First-principles data

crystal & space group & system & functional & remark & result & experiment \\
\hline
Cs₂CdSn & #63 & - & HSE06 hybrid DFT & - & theoretical band-gap energy 0.63 eV & - \\
Ca4MnS5 & P4/nmm & - & r2SCAN meta-GGA & - & net magnetization 0.00 μB per atom & - \\
hexagonal graphite (carbon) & - & nanosheet, 5L & DFT-LDA & doubtful & cleaving energy 0.13 J m⁻² & - \\
LiCuAsO₄ & #74 & - & r2SCAN meta-GGA & - & heat of formation -1.42 eV per atom & - \\
LaZn₁₃ & #226 & - & r2SCAN+rVV10 & - & heat of formation -0.25 eV per atom & formation enthalpy -277 kJ/mol (at 298 K, by solution calorimetry in tin) \\
iron oxychloride & #59 & nanosheet, 2L & optB88-vdW & not the ground state & cleaving energy 0.31 J m⁻² & - \\
Gd2Ta9Os9 & I4/m & - & r2SCAN meta-GGA & - & theoretical band-gap energy 0.00 eV & - \\
AlCu & #166 & - & DFT (PBEsol) & - & density of states within about 0.2 eV of the Fermi energy 0.328 states/eV per atom; mean Fermi speed 9.266 10⁵ m/s; VRH shear modulus G 45.59 GPa; aggregate Young's modulus Y (VRH) 121.4 GPa; C11 162.5 GPa; C12 105.0 GPa & AlCu (C2/m): Young's modulus 155 GPa \\
ordered Ge₀.₂₅Si₀.₇₅ & #156 & -1.6% (0001) biaxial strain & DFT (PBEsol) & doubtful & c-axis component of the lattice thermal conductivity tensor at 300 K 40.17 W m⁻¹ K⁻¹ & Ge0.25Si0.75 (alloy, amorphous): thermal conductivity 0.76 W/(m K) (298 K, sputtered film, out-of-plane) \\
Hf2Zr2S5Se3 & Cm & sheet, 2 layers & r2SCAN meta-GGA & doubtful & conduction-band effective mass 0.40 mₑ & - \\
Al4Sb3As & P-43m & - & DFT-LDA & - & volume per atom 26.8 Å³ per atom & - \\
ordered In₀.₅Ga₀.₅S & - & nanosheet, 2L, θ = 180°, S atop Ga & PBE+D3(BJ) & - & interlayer binding energy of the bilayer 0.285 J m⁻² & - \\
Mg₃S₂Se & #164 & (11-20) biaxial strain, ε∥ = +2%, ε⊥ = 0 & DFT-LDA & - & energy relative to the unstrained structure 8.001 meV atom⁻¹; direction-averaged in-plane stress σip (positive for tension) 3.503 GPa & - \\
ZnGeTe2 & P3m1 & - & r2SCAN+rVV10 & - & static εr 28.3 & - \\
LaPtCu & #194 & - & PBEsol, quasi-harmonic to first order & - & mean linear thermal expansivity at 300 K calculated with the PBEsol functional 9.3 ppm/°C; PBEsol mean coefficient of linear thermal expansion (CLTE) between 300 and 1000 K 9.6 ppm/°C; GGA-PBEsol mean Grüneisen coefficient at 300 K 1.28; PBEsol temperature derivative of pressure at constant volume at 300 K 2.52 MPa/K & - \\
layered lithium cobalt oxide & #166 & - & r2SCAN+rVV10 & - & maximum zone-center phonon frequency without the nonanalytic correction 613 1/cm; strongest IR peak wavenumber 557 1/cm; fraction of the total IR intensity in the strongest line 58 %; maximum IR mode intensity 1341 km/mol per formula unit; total IR intensity per unit volume 73.26 km/mol per Å³ & highest zone-centre phonon 594 cm⁻¹ (powder, Raman mapping) \\
CaCuBi & #186 & - & HSE06 hybrid DFT & - & net magnetization 0.00 μB per atom & - \\
Ti2Rh & I4/mmm & - & r2SCAN meta-GGA & - & density 7.23 g/cc; energy relative to the most stable decomposition products -51 meV atom⁻¹; crystal binding energy relative to isolated atoms 5.59 eV per atom; density of states at the Fermi level 0.40 per eV per atom & Ti2Rh (phase not stated): density 6.76 g/cm³ \\
cubic perovskite strontium titanate & - & - & r2SCAN with independent particles and HSE06's gap & - & IPA optical dielectric constant 4.96; constringence 18.4; polarization anisotropy of the absorption onset 0.00 eV; photovoltaic efficiency limit for an absorber thickness of 500 nm 0.4 %; abs. coeff. (589 nm) 0.00 per μm & electronic permittivity 6.1 (refractive index squared) \\
NaCuS & #67 & - & HSE06 hybrid DFT & - & net magnetization 0.00 μB per atom & - \\
RbMnSb & P4/nmm & - & DFT (PBE) & - & largest atomic magnetic moment 3.94 Bohr magnetons; Js 0.00 T; energy gain of the FM state over the most stable alternative spin configuration -332 meV per magnetic atom & ordered moment 4.22 μB (for Mn, at 9.9 K, by neutron diffraction) \\
vanadium monoxide & #36 & - & r2SCAN+U+rVV10 & - & Js 0.00 T; energy gain of the FM state over the most stable alternative spin configuration -424 meV per magnetic atom & - \\
TiSe2 & - & sheet, two layers, turned 180°, Se over a deeper Se & r2SCAN+D3(BJ) & doubtful & work function φ 5.40 eV & - \\
Sb5Te4 & P-3m1 & - & r2SCAN, for the best-conducting or the mean polarisation & above a zero of ε1 at 0.97 eV that is too damped to count & lowest plasmon excitation energy (polarization-averaged or polarized along the best-conducting direction) 16.74 eV & - \\
Y2BiIn3O9 & P63cm & - & r2SCAN meta-GGA & - & volume per atom 14.3 Å³ per atom & - \\
CaZn₅ & #191 & - & DFT (PBEsol) & - & heat of formation -0.23 eV per atom & formation enthalpy -138.1 kJ/mol, or -0.2386 eV/atom (ξ) \\
Mn3F8 & C2/m & - & r2SCAN+rVV10 & - & heat of formation -2.78 eV per atom & - \\
zinc-blende boron phosphide & #216 & pressurized to 2 GPa & PBE+D4 & - & mh* (harmonic average over directions) 0.284 mₑ & - \\
lithium nickel oxide & #15 & - & HSE06 hybrid DFT & - & theoretical smallest direct gap 2.28 eV; density 4.91 g/cc & LiNiO2 (R-3m): band gap 0.4 eV (powder); LiNiO2 (rhombohedral CsCl2I type, R-3m): density 4.81 g/cm³ \\
LiSiSb & #216 & - & r2SCAN meta-GGA & - & volume per atom 19.5 Å³ per atom & - \\
KMnO₂ & #12 & double counting: following, kelvin: 600 & PBEsol+DMFT at 600 K & - & share of the density of states projected onto magnetic ions at the poorer gap edge in dynamical mean-field theory (0 if there is no gap or a wide band sets it) 60 % & - \\
NaInO2 & R-3m & - & GLLB-SC & doubtful & mh* (harmonic average over directions) 1.757 mₑ & - \\